Computed values

| crystal | symmetry | case | theory | remark | result | observed |
|---|---|---|---|---|---|---|
| Ba2YFeO5 | Cmc2_1, #36 | - | r²SCAN+U | - | magnetic moment 0.00 μB/atom | - |
| TiCu5Ga2 | P4/mmm | - | r2SCAN | - | electrons per atom (filled shells, Ti 3d) 3.0; band centre from the Fermi level (filled shells, Ti 3d) -2.15 eV; electrons per atom (filled shells, Cu 3d) 9.7; band centre from the Fermi level (filled shells, Cu 3d) -3.58 eV; electrons per atom (filled shells, Ga 4s) 1.3; band centre from the Fermi level (filled shells, Ga 4s) -7.48 eV | - |
| Hf7ZrO16 | I-4m2, #119 | - | r2SCAN | - | electrons per atom (filled shells, Hf 5d) 1.6; band centre from the valence band top (filled shells, Hf 5d) -3.22 eV; electrons per atom (filled shells, Zr 4d) 1.7; band centre from the valence band top (filled shells, Zr 4d) -3.17 eV; electrons per atom (filled shells, O 2p) 4.9; band centre from the valence band top (filled shells, O 2p) -2.20 eV | - |
| MgCo4Ga3 | R-3m, #166 | (11-20) slab, 8.1 Å thick layer | r2SCAN | - | surface energy 1.93 J/m2 | - |
| tetragonal AGS | - | Ga_Ag, in the growth regime where the defect forms most readily | r²SCAN with HSE06 band edges | further charges may be stable | formation energy with Fermi level at valence band top (charge +2) -1.20 eV; formation energy with Fermi level at valence band top (charge +1) 0.15 eV; formation energy with Fermi level at valence band top (charge 0) 1.57 eV | - |
| SrCeI4 | C2/c, #15 | - | r2SCAN | - | volume 40.1 Å³/atom | volume = 38.24 Å³/atom (diffraction) |
| Rh2PdAl3 | P4/mmm | - | r2SCAN | - | formation energy -1.06 eV/atom | - |
| La3Co3Sb | P21/m | - | r2SCAN | - | sizes of spin moments (with spin-orbit coupling, La) 0.16 μB; sizes of spin moments (with spin-orbit coupling, Co) 1.72 μB | - |
| Nb4Pd4Si3Ge | Pm, #6 | uniaxially strained by -1.2% along [010] | r2SCAN | - | volume 15.2 Å³/atom | - |
| Ima2 Ba2In2O5(100) on P4/nmm BaHCl(001) | - | - | r²SCAN+rVV10 | - | shortest distance across 2.56 Å | - |
| Rb3PbCu2F9 | P-3m1, #164 | - | HSE06 | - | computed least direct gap 2.61 eV | - |
| Pd4Zn2GaSn | P4/mmm, #123 | - | HSE06 | - | formation energy -0.70 eV/atom | - |
| Sm2US5 | Pnma | - | r2SCAN | - | elastic constant (C44) 45.7 GPa; elastic constant (C55) 43.2 GPa; elastic constant (C66) 42.1 GPa | - |
| Tl3Co(NO2)6 | Fm-3 | - | r²SCAN+U | - | strongest infrared line 1394 cm-1; strongest infrared line's intensity 5837 km/mol; total infrared intensity 10723 km/mol; highest polar longitudinal frequency 1431 cm-1 | - |
| TaPd2In | P4/mmm, #123 | - | HSE06 | - | bulk modulus 166 GPa | - |
| ZnInGaTe2Se2 | P1, #1 | - | HSE06 + spin-orbit coupling | - | undoped conductivity over relaxation time (900 K) 8.2e-05 ×10¹⁸ per Ω m s | - |